With r2SCAN, we obtain for epsilon-FeSi (+1% biaxial strain in the (001) plane) (remark: without LO-TO splitting) an ω_max(Γ) of 481 1/cm. In the lab, unstrained FeSi (cubic B20, P213) shows a highest zone-centre phonon of 436 cm⁻¹ (Raman scattering).